Q: What does SevenNet-l3i5 (machine-learned potential) give for AlScZr2 (space group Pmm2, no. 25) (remark: doubtful: it relaxed to a cell whose proportions differ from the given one's by over 8%)?
A: The volume is 21.9 Å³/atom.

Task: estimate the rev-vdW-DF2 result for ZrSn2S6 (space group P-3m1, no. 164).
Answer: electron effective mass 0.60 m_e

Task: estimate the r2SCAN result for Ti6PdSn2 (space group P-62m, no. 189).
Answer: electron occupation of the 3d subshell per titanium atom 2.9, titanium 3d band centre (filled states only, Fermi level at zero) -1.40 eV, electron occupation of the 4d subshell per palladium atom 9.1, palladium 4d band centre (filled states only, Fermi level at zero) -4.50 eV, electron occupation of the 5s subshell per tin atom 1.4 and tin 5s band centre (filled states only, Fermi level at zero) -8.12 eV

Q: What does r2SCAN give for cubic perovskite potassium magnesium hydride?
A: The density ρ is 1.73 g cm⁻³, the E_compound − E_competing phases is -17 meV per atom and the E_coh per atom is 2.27 eV atom⁻¹.

Q: What does PET-OMat-S (machine-learned potential) give for half-Heusler TiPtGe (space group F-43m, no. 216)?
A: The lowest q = 0 optical phonon frequency ν_opt (minus sign if imaginary) is 189.7 cm-1.

Q: What does r2SCAN give for Na3Pt4Ge4 (space group I-43m, no. 217)?
A: The ε_1 at 633 nm is 2.0 and the ε_2 at 633 nm is 12.

Q: What does WC give for B2PSb (space group I-42d) (on the lattice of B2PAs)?
A: The calculated VBM–CBM gap is 0.84 eV.

Q: What does r2SCAN+U give for Ca2FeNbO6 (space group P21/c, no. 14)?
A: The average spin moment per Fe atom including induced moments is 5 μ_B.

Task: estimate the r2SCAN result for Ba2NF (space group Fd-3m, no. 227).
Answer: elastic shear modulus 27.5 GPa, Young's modulus 70.4 GPa, lateral contraction ratio ν 0.28, density ρ 5.58 g cm⁻³, B 53.4 GPa and universal anisotropy index A^U 0.09

Q: What does r2SCAN give for La2SnO5 (space group Pnma, no. 62)?
A: The electron effective mass is 0.50 m_e.

Q: What does GW (G0W0 from PBEsol) give for neutral V_Sn in SnZrCl6 (space group R-3, no. 148) (cell size N_atoms = 32)?
A: The calculated gap between the highest occupied and lowest unoccupied levels is 2.120 eV.

Q: What does r2SCAN+rVV10 give for C26H46Si2 (space group P-1, no. 2)?
A: The average Bader charge of Si is 2.97 e and the average Bader charge of C is -0.24 e.

Task: estimate the r2SCAN result for Ba2AlTe3O12 (space group R-3m).
Answer: ΔE_f -1.88 eV atom⁻¹

Task: estimate the r2SCAN, at 300 K with vibrations result for ilmenite-type calcium stannate.
Answer: vibrationally corrected r²SCAN volume at 300 K 13.51 Å³/atom
In the lab, CaSnO3 (R-3) shows a volume of 13.29 Å³/atom (diffraction).

Task: estimate the r2SCAN+rVV10 result for a self-localized hole in wurtzite aluminum antimonide (space group P63mc, no. 186) (remark: no self-trapped carrier was found).
Answer: stabilisation energy of the self-trapped state 0.00 eV

Task: estimate the r2SCAN result for MnPt6Ge (space group P4/mmm, no. 123).
Answer: volume scaling exponent of the magnetic moment 0.29 and B 226 GPa

Task: estimate the HSE06 result for NiRh2O6 (space group P-31m, no. 162).
Answer: magnitude of the largest Ni magnetic moment within atomic spheres 1.60 μ_B, magnitude of the largest Rh magnetic moment within atomic spheres 0.65 μ_B and magnitude of the largest O magnetic moment within atomic spheres 0.33 μ_B

Q: What does PET-OMat-S (machine-learned potential) give for Zr4NbGa3 (space group I4/mcm, no. 140)?
A: The volume is 19.5 Å³/atom.

Q: What does PET-MAD-S 1.6 (machine-learned potential) give for CaLaInSn (space group Amm2, no. 38) (remark: without LO-TO splitting)?
A: The top zone-centre optical mode is 158 cm-1.

Task: estimate the HSE06 result for Li6UZr2N6 (space group P-31m, no. 162).
Answer: calculated minimum direct energy gap 0.38 eV

Task: estimate the r2SCAN+rVV10 result for Ba3La2YTe6 (space group C2/m, no. 12).
Answer: ΔE_f -1.90 eV atom⁻¹

Q: What does rVV10 give for Sb4Se4BrCl3 (space group P3m1, no. 156)?
A: The calculated min. direct gap is 0.752 eV.

Q: What does r2SCAN give for Ba2Sr6RhPt (space group Fm-3m, no. 225)?
A: The Ba magnetic moment is 0.18 μ_B, the Rh magnetic moment is 0.20 μ_B and the Pt magnetic moment is 0.06 μ_B.

Task: estimate the r2SCAN result for amorphous Al75Si10Y10Sc5 oxide (remark: a learned potential made the glass).
Answer: energy of formation per atom -3.208 eV atom⁻¹